When ScMgMn2Ge2 [P4mm] is calculated with DFT (r2SCAN), the calculated band-gap energy is 0.0 eV.
We ran DFT (r2SCAN) on Fe17Pr2N3 [R-3m, no. 166] (remark: 4f levels left out) and found that its calculated band-gap energy is 0.0 eV.
We ran AM05 on ordered AlAs0.2Sb0.8 [R3m, no. 160] (at 3 GPa) and found that its calculated band-gap energy is 0.5 eV.
We ran hybrid DFT (HSE06) on ScPtSr2O6 [C2/m, no. 12] and found that its calculated band-gap energy is 0.0 eV.
We ran hybrid DFT (HSE06) on a random alloy of V1.5Rh0.5O3 [C2/c] and found that its calculated band-gap energy is 2.3 eV.
When PdVTi2 [Ama2, no. 40] is calculated with DFT (r2SCAN), the calculated band-gap energy is 0.0 eV.
We ran DFT-PBEsol on YMg5 [R32, no. 155] and found that its calculated band-gap energy is 0.0 eV.
In experiments on GeO2 (rutile, P42/mnm), the band gap is 4.6 eV (single crystal, spectroscopic ellipsometry). When GeO2 [C2/m, no. 12] is calculated with DFT (r2SCAN), the calculated band-gap energy is 3.1 eV.
When MoCs2SCl5 [I4mm, no. 107] is calculated with hybrid DFT (HSE06), the calculated band-gap energy is 2.2 eV.
We ran hybrid DFT (HSE06) on MnLa2BaS5 [I4/mcm, no. 140] and found that its calculated band-gap energy is 2.3 eV.
When Lu2MgO4 [Cmce, no. 64] (on the lattice of MgLa2O4) is calculated with DFT (r2SCAN), the calculated band-gap energy is 3.5 eV.
We ran HISS on GaIn5AsP3Sb2 [P1, no. 1] and found that its calculated band-gap energy is 1.0 eV.
We ran DFT-PBEsol on Ca3Ag2 [Immm] and found that its calculated band-gap energy is 0.0 eV.
When the (010) surface of Pt2B [Fddd] (8.6 Å film) is calculated with hybrid DFT (HSE06), the calculated band-gap energy is 0.0 eV.
We ran hybrid DFT (HSE06) on PrCd3P3 [P63/mmc] (remark: 4f levels left out) and found that its calculated band-gap energy is 1.0 eV.
We ran hybrid DFT (HSE06) on CaGeSe2 [P2_1/m, no. 11] and found that its calculated band-gap energy is 1.3 eV.